Compound & Space group & System & Functional & Result & measured \\
\hline
Cd3Se2Te & Imm2 & - & HSE03 & calculated direct band gap 1.149 eV & - \\
Sn2Zn2SeTe3 & P3m1 & - & rev-vdW-DF2 & calculated direct band gap 0.555 eV & - \\
Mg2ZnS2Se & Cmc21 & (110) surface, 12.0 Å film & SCAN+rVV10 & calculated direct band gap 3.430 eV & - \\
rhombohedral MgCdZn$_3$S$_5$ & R3m & under uniaxial strain of +1% in the [1$\bar{1}$00] direction & r²SCANh & calculated direct band gap 2.882 eV & - \\
trigonal YSc$_4$InN$_6$ & P3m1 & - & r2SCAN meta-GGA & calculated direct band gap 1.516 eV & - \\
Na2ZnGeCl6 & R3 & - & HSE06 hybrid DFT & calculated direct band gap 4.766 eV & - \\
WZ gallium monoarsenide & - & ε$_{biax}$ = +3% in the (11$\bar{2}$0) plane & r²SCAN+D3(BJ)-ATM & calculated direct band gap 0.430 eV & unstrained GaAs (zincblende, F-43m): band gap 1.43 eV \\
rhombohedral GaAl$_3$P$_3$As & R3m & at the lattice parameters of GaAl$_3$P$_3$Sb & HSE06 hybrid DFT & calculated direct band gap 2.077 eV; hole effective mass (harmonic mean over directions) 0.277 m0; Hill shear modulus 48.64 GPa; E$_{VRH}$ 116.9 GPa; c$_{11}$ 136.8 GPa; c$_{12}$ 33.06 GPa & - \\
hexagonal Ba$_3$RhC$_3$N$_3$ & P6$_3$/m & +1.6% strain along the [11$\bar{2}$0] axis, no transverse cell relaxation & HSE06 hybrid DFT & calculated direct band gap 1.510 eV & - \\
InSbGeSe4 & R3m & - & HSE06 hybrid DFT & calculated direct band gap 0.945 eV & - \\
tetragonal MgHgSn$_2$As$_4$ & I$\bar{4}$ & - & r²SCAN50 & calculated direct band gap 2.637 eV & - \\
GaAl2N3 & P4/nmm & at 20 GPa & MS2 & calculated direct band gap 3.319 eV & GaAl2N3 (alloy, P63mc): band gap 4.87 eV (film, optical transmittance and reflectance) \\
monoclinic In$_3$Ga$_4$AlAs$_8$ & Pm & ε$_{biax}$ = +1% in the (010) plane & evGW0@r²SCAN & calculated direct band gap 0.643 eV & - \\
orthorhombic Ca$_2$CdAsBi & Cmc2$_1$ & - & revM06 & calculated direct band gap 2.174 eV & - \\
monoclinic Sb$_4$O$_2$S$_2$TeSe & Cm & under uniaxial strain of -2% in the [010] direction & DD-RSH-CAM & calculated direct band gap 1.161 eV & - \\
rhombohedral potassium azide (KN$_3$) & R$\bar{3}$m & - & DFT (PBEsol) & calculated direct band gap 4.554 eV & - \\
monoclinic CsAlSe$_2$ & C2/c & (001) face, 22.2 Å thick layer & DFT (PBEsol) & calculated direct band gap 2.515 eV & - \\
rhombohedral RbYIn$_2$Br$_6$ & R3 & ε$_{biax}$ = +0.8% in the (10$\bar{1}$0) plane & optB88-vdW & calculated direct band gap 3.336 eV & - \\
trigonal Sn$_3$SeS$_5$ & P3m1 & ε$_{biax}$ = +0.75% in the (0001) plane & RS-DDH+SOC & calculated direct band gap 1.966 eV & - \\
tetragonal ZnCdTe$_2$ & P$\bar{4}$m2 & under uniaxial strain of +1.5% in the [110] direction & DFT (PBEsol) & calculated direct band gap 0.802 eV & - \\
AgLiCdO2 & C2/m & on the lattice of NaLiCdO2 & HISS & calculated direct band gap 1.999 eV & - \\
orthorhombic Al$_5$Ga$_3$N$_8$ & C222 & under uniaxial strain of -0.75% in the [100] direction & HSE06 hybrid DFT & calculated direct band gap 3.735 eV; strain-induced change in total energy 0.847 meV/atom; uniaxial stress (+ tensile, − compressive) -3.986 GPa & - \\
monoclinic hafnium triselenide (HfSe$_3$) & P2$_1$/m & under uniaxial strain of +1% in the [100] direction & DFT-LDA & calculated direct band gap 0.625 eV & - \\
orthorhombic Ti$_2$Cl$_3$Br$_3$ & Amm2 & ε$_{biax}$ = -1.5% in the (010) plane & HSE06+D3(BJ) & calculated direct band gap 1.526 eV & - \\